DFT (PBEsol) run on orthorhombic BaSbO2Cl [Cmcm] finished: static relative permittivity = 11.5
SevenNet-l3i5 (machine-learned potential) run on tetragonal Ca2OTe [I-42d] finished: enthalpy of formation = -2.15 eV atom⁻¹
r²SCAN+rVV10 run on tetragonal Ba2Sc2Sb2P [I4/mmm] finished: reflectance at a wavelength of 450 nm = 40 %, reflectance at a wavelength of 550 nm = 38 %, reflectance at a wavelength of 633 nm = 37 %, reflectance at a wavelength of 650 nm = 37 %
r²SCAN + SOC run on elpasolite Rb2KHoF6 [Fm-3m], electrons in the conduction band finished: (PF/τ)_max (300 K) = 3.1 ×10¹⁰ W/(m K² s), (PF/τ)_max (600 K) = 8.5 ×10¹⁰ W/(m K² s), (PF/τ)_max (900 K) = 15 ×10¹⁰ W/(m K² s)
DFT (PBEsol) run on tetragonal Hf2Sn2SeS [P4mm] finished: lowest ω_opt(Γ) (< 0 if imaginary) = 62.44 cm-1
HSE06 hybrid DFT run on Ca3CoIrO6 [R-3c], (10-11) surface, ending in Ca over O, from the bulk band edges finished: surface IP = 4.89 eV
DFT (PBEsol) run on orthorhombic In3GaTe4 [Cmmm], neutral In vacancy (V(In)) (site 1 of 2), 32-atom cell finished: density of electronic states g(E) within roughly 0.4 eV on either side of the Fermi level = 0.387 states/eV per atom
r2SCAN meta-GGA run on orthorhombic CoNi14Al [Amm2] finished: Co-site Vzz = -3.86 ×10²¹ V/m², quadrupole asymmetry parameter for cobalt = 0.50, magnitude of the Co quadrupole coupling constant = 39.2 MHz, maximum cobalt nuclear quadrupole resonance (NQR) frequency = 8.18 MHz, Al-site Vzz = 0.14 ×10²¹ V/m², quadrupole asymmetry parameter for aluminum = 0.26
r2SCAN meta-GGA run on Sc4MgGa5 [P4/mmm] finished: CIELAB lightness = 81, a* coordinate in CIELAB color space = 2, CIE b* = 1, CIELAB chroma C* = 2
r2SCAN meta-GGA run on triclinic Zr3TiS8 [P1] finished: crystal density = 3.990 g/cm^3, nearest-neighbor distance averaged over all atoms = 2.497 angstrom, a-axis length = 6.095 angstrom, b-axis length = 6.319 angstrom, c = 6.334 angstrom, average distance between Ti and its 7 nearest neighbours = 2.534 angstrom
r²SCAN+rVV10 run on hexagonal CrMoSe4 [P-6m2] finished: electronic DOS at the Fermi energy = 0.11 per eV per atom
r2SCAN meta-GGA run on orthorhombic Sr3Pd6As4P2 [Immm] finished: N_4d(EF) of Sr in states/(eV·Sr atom) = 0.24, N_4d(EF) of Pd in states/(eV·Pd atom) = 0.33, N_4s(EF) of As in states/(eV·As atom) = 0.037, N_4p(EF) of As in states/(eV·As atom) = 0.40, N_3p(EF) of P in states/(eV·P atom) = 0.32
r²SCAN+rVV10 run on (010) monoclinic Ba4Si3Br2 surface [P21/c], Ba-terminated, with Ba and Ba beneath finished: outward shift δz of outer Ba atoms with respect to mid-slab = -0.12 angstrom
r2SCAN meta-GGA run on Mo2Mn3Ni [P63/mmc] finished: calculated VBM–CBM gap = 0.00 eV
MACE-MPA-0 (machine-learned potential) run on orthorhombic HgBe3STe3 [Amm2] finished: lowest ω_opt(Γ) (< 0 if imaginary) = 27.38 cm-1
r2SCAN meta-GGA run on tetragonal ZrCoNiSi2 [I-4m2] finished: N_4d(EF) of Zr in states/(eV·Zr atom) = 0.59, N_3d(EF) of Co in states/(eV·Co atom) = 0.54, N_3d(EF) of Ni in states/(eV·Ni atom) = 0.27, N_3p(EF) of Si in states/(eV·Si atom) = 0.12
r²SCAN + SOC run on RuPSe [P21/c], electrons (remark: The undoped crystal's own electrons and holes change the coefficient by 10 μV/K or more up to 10¹⁹ per cm³ at 600 K and up to 10²⁰ at 900 K, and the second set's often at heavier doping and lower temperature too. Those values, of which some even have their sign reversed, hang on the gap, and on giving electrons and holes the same relaxation time. r2SCAN usually makes a gap too narrow. HSE06 gives these bands a gap of 0.81 eV) finished: S (300 K, doping 1e+18 cm⁻³) = -554 μV K⁻¹, S (300 K, doping 1e+19 cm⁻³) = -365 μV K⁻¹, S (300 K, doping 1e+20 cm⁻³) = -178 μV K⁻¹, S (300 K, doping 1e+21 cm⁻³) = -55 μV K⁻¹
r²SCAN with HSE06 band edges run on Ga8As7P [F-43m], interstitial H finished: (-1/+1) charge transition level above the VBM = 0.91 eV, (-1/+1) charge transition level below the CBM = 0.58 eV
HSE06 hybrid DFT run on orthorhombic Cs2PdAs2 [Cmcm] finished: calculated smallest valence-to-conduction band separation at the same k-point = 1.79 eV, calculated band-gap energy (incl. SOC) = 1.41 eV
r²SCAN with HSE06 band edges run on rhombohedral LiTaF6 [R-3], F interstitial (F(i)) finished: zero-phonon line for electron capture in charge state 0 = 5.33 eV, ⟨ħω⟩ (e⁻ capture, initial q = 0) = 56 meV, emission peak energy for radiative electron capture in charge state 0 = 3.11 eV, PL FWHM (300 K, electron capture, initial charge 0) = 0.93 eV
HSE06 hybrid DFT run on orthorhombic Y2AlSi2 [Immm], +1% biaxial strain in the (001) plane finished: density of electronic states g(E) within roughly 0.2 eV on either side of the Fermi level = 0.394 states/eV per atom, energy relative to the unstrained structure = 2.169 meV/atom, mean biaxial stress (tension positive) = 1.642 GPa
r2SCAN meta-GGA run on tetragonal Sr(BF4)2 [P-4n2] finished: V/N = 15.4 Å³ per atom; vs measured: Sr(BF4)2 (Pbca): volume 14.03 Å³/atom (296 K, diffraction)
r²SCAN+rVV10 run on monoclinic Bi4Ni3S9 [C2/m] finished: crystal density = 6.50 g/cm^3, atomization energy per atom = 3.71 eV atom⁻¹
HSE06 hybrid DFT run on InP, N–vacancy defect pair (N(P)–V(P)) finished: (+1/+3) charge transition level above the VBM = 0.31 eV, (+1/+3) charge transition level below the CBM = 1.04 eV, (-1/+1) charge transition level above the VBM = 1.03 eV, (-1/+1) charge transition level below the CBM = 0.32 eV
AM05 run on Sc2Ni3Rh3B4 [Cmmm] (remark: doubtful: it includes the strain energy of another functional's geometry) finished: energy of mixing ΔE_mix (reference states: ScRh3B2 and ScNi3B2, both in space group P6/mmm) = 13.35 meV/atom
r2SCAN meta-GGA run on tetragonal Ti4PdIn [P4/mmm] finished: ε2^inter(3 eV) = 15, ε2^inter(5 eV) = 8.1
r2SCAN meta-GGA run on MnAuZn3 [Cmcm] finished: closest Zn–Zn contact distance = 2.64 angstrom, Au–Zn nearest-neighbor distance = 2.72 angstrom, Mn–Zn nearest-neighbor distance = 2.72 angstrom
r2SCAN meta-GGA run on Y4MgAu5 [P4/mmm] finished: ρλ along the worst axis = 19.3 ×10⁻¹⁶ Ω m²
r2SCAN meta-GGA run on hexagonal Ti3Co2Sn3 [P-62m] finished: CIELAB lightness = 77, a* coordinate in CIELAB color space = 0.00, CIE b* = 0.00, CIELAB chroma C* = 0.00
r2SCAN meta-GGA run on cubic K2HoNpO6 [Fm-3m] finished: V/N = 15.3 Å³ per atom
r²SCAN+U run on orthorhombic CsGdCoO3 [Cmcm] finished: E_above_hull = 32 meV/atom, crystal density = 5.91 g/cm^3
HSE06 hybrid DFT run on 2H-MoS2 [P63/mmc], S vacancy finished: (-1/0) charge transition level above the VBM = 0.86 eV, (-1/0) charge transition level below the CBM = 0.60 eV